First-principles data

crystal & symmetry & system & method & remark & result & lab value \\
\hline
Fm-3m Pt(100) on Cmce Ba2PdF6(100) & - & - & r2SCAN+rVV10 & this method failed a lab check: work of separation & work of separation 0.822 J/m² & - \\
Lu₃GaN & Pm-3m & - & SevenNet-0 (machine-learned potential) & - & lowest optical phonon at the zone centre (negative if imaginary) 49.37 cm⁻¹ & - \\
Y4OsBr4 & C2/c & Re substituting for Os, 1 in 4 & r2SCAN meta-GGA & - & substitution energy 0.89 eV & - \\
Rh₆B₂P & C2/m & - & r2SCAN meta-GGA & - & field gradient Vzz (B) 0.72 ×10²¹ V/m²; field gradient's asymmetry (B) 0.23; quadrupole coupling size (B) 0.709 MHz; highest NQR line (B) 0.357 MHz; field gradient Vzz (P) 4.48 ×10²¹ V/m²; field gradient's asymmetry (P) 0.07 & - \\
amorphous Si0.62Y0.38O1.63N0.12 & - & - & a learned potential & - & density 3.519 g/cm³; number density 73.791 atoms/nm³; mean coordination of the cations 4.975 & - \\
FeTl3 & P42/mnm & - & r2SCAN+rVV10 & - & volume 24.3 Å³ per atom & - \\
LiAuF₄ & C2/c & - & r2SCAN meta-GGA & - & electron mass (at 15° from the normal to the bc plane) 2.0 m_e; electron mass (along b) 6.6 m_e; electron mass (at 15° from c) 7.1 m_e & - \\
ZrNb3Al2C2 & P3m1 & - & r2SCAN meta-GGA & metallic, and in good metals electrons carry most of the heat & electronic thermal conductivity by Wiedemann Franz at 300 K 24 W/(m K); bulk over shear modulus 1.47; longitudinal sound speed 7.28 km/s; transverse sound speed 4.34 km/s; mean sound speed 4.81 km/s; Debye temperature 578 K; minimum lattice thermal conductivity 1.5 W/(m K) & - \\
AuCm3O6 & P-1 & - & r2SCAN meta-GGA & - & energy of formation -2.75 eV per atom & - \\
Cu₃Sn₄O₁₂ & Im-3 & - & r2SCAN meta-GGA & - & interband ε2 (3 eV) 2.6; interband ε2 (5 eV) 2.5 & - \\
MnCoAl2 & I4/mmm & - & r2SCAN meta-GGA & - & shear modulus 84 GPa; Young's modulus 210 GPa & - \\
Sc₆Al₂N & Fm-3m & - & r2SCAN meta-GGA & - & mean Bader charge (Sc) 1.27 e; mean Bader charge (Al) -2.37 e; mean Bader charge (N) -2.13 e & - \\
SrZrSi₃O₉ & P-6c2 & absolute temperature 600 K & r2SCAN meta-GGA & - & cubic forces at classical thermal displacements percent of harmonic 19; four phonon percent of heat carrying phonons scattering 14; tunnelling percent of conductivity 34 & - \\
InAl₃Sb₄ & P3m1 & +1% isotropic strain within the (11-20) plane & DFT (PBEsol) & without LO-TO splitting & top optical phonon 314 cm⁻¹ & - \\
Ca₄EuO(BO₃)₃ & Cm & - & r2SCAN and HSE06 & signs depend on the cell's orientation & piezoelectric strain coefficient (d31) 2.9 pC/N; piezoelectric strain coefficient (d32) 3.1 pC/N; piezoelectric strain coefficient (d33) -3.0 pC/N; piezoelectric strain coefficient (d35) 2.3 pC/N & - \\
Ni₂Al₂Si & P-3m1 & - & r2SCAN meta-GGA & - & interband ε2 (3 eV) 15; interband ε2 (5 eV) 11 & - \\
CaBe(PO4)F & P21/c & at 600 K & r2SCAN meta-GGA & - & lattice thermal conductivity (a) 1.7 W/(m K); lattice thermal conductivity (b) 2.7 W/(m K); lattice thermal conductivity (c) 2.8 W/(m K) & - \\
InBr & Cmcm & - & HSEsol & - & calculated smallest direct gap 1.398 eV & smallest direct gap = 2.33 eV (2 K, polarised reflection) \\
CaIr3 & Cmcm & - & r2SCAN meta-GGA & - & density 14.49 g/cm³; energy above competing phases 333 meV/atom; cohesive energy 5.94 eV/atom; states at Fermi level 0.89 per eV per atom & - \\
InGaZnO₄ & P2/m & (Fᵢ–Fᵢ) defect complex, ordered alloy & HSE06 hybrid DFT & shallow levels aren't counted & highest stable charge 0 e; lowest stable charge -2 e & - \\
Zr₂CoCu & P2₁/m & - & r2SCAN meta-GGA & - & states at the Fermi level 0.65 per eV per atom & - \\
NaBa₃TaO₆ & R-3c & absolute temperature 600 K & r2SCAN meta-GGA & - & lattice thermal conductivity (a) 1.9 W/(m K); lattice thermal conductivity (b) 1.9 W/(m K); lattice thermal conductivity (c) 2.0 W/(m K) & - \\
Sc₄Ru₂CuIn & R-3m & - & r2SCAN meta-GGA & - & mean interband ε2 from 800 to 2500 nm 30 & - \\
Hf4TaC5 & R-3m & (10-110) surface, ending in Hf4TaC5 over Hf4TaC5 & r2SCAN meta-GGA & - & outer atoms move out from slab middle (Hf) -0.07 Å; outer atoms move out from slab middle (Ta) -0.24 Å & - \\
C₁₈H₁₄N₂ & P2₁ & - & r2SCAN+rVV10 shifted to the HSE06 gap & - & refractive index at long wavelengths 1.96; electronic permittivity 3.86; refractive index at 589 nm 2.10; birefringence at long wavelengths 0.622; birefringence at 589 nm 0.861; onset of direct absorption at 1 per μm 3.16 eV & - \\
a-Ga₀.₆La₀.₄O₁.₅/4H-SiC & - & - & r2SCAN meta-GGA & a learned potential made the glass & insulator density 5.375 g/cm³; insulator's optical permittivity 3.590 & - \\
HgSnF₆ & P-1 & - & r2SCAN meta-GGA & - & volume 13.4 Å³ per atom & - \\
In₅Ga₃As₈ & Pm & - & HSE06 hybrid DFT & - & calculated smallest direct gap 0.456 eV & - \\
CuZn₆Al₂ & C2/m & - & r2SCAN meta-GGA & - & resistivity times mean free path along worst axis 13.6 ×10⁻¹⁶ Ω m² & - \\
LiLu₂RuO₆ & P2₁/c & ε_[010] = -2.4%, uniaxial & HSE06 hybrid DFT & - & calculated band gap 2.22 eV & - \\
hollandite TiO2 & I4/m & - & HSE06 hybrid DFT & - & calculated band gap 4.21 eV & TiO2 (anatase, I41/amd): band gap = 3.2 eV \\
MgGeTeO₆ & P-31c & absolute temperature 300 K & r2SCAN meta-GGA & - & lattice thermal conductivity 12 W/(m K); isotopically pure lattice thermal conductivity 12 W/(m K); lattice thermal conductivity in 100 nm grains 7.7 W/(m K); lattice thermal diffusivity 4.4 mm²/s; isochoric heat capacity 2.69 MJ/(m³ K); heat capacity weighted anharmonic linewidth percent of frequency 1.2 & - \\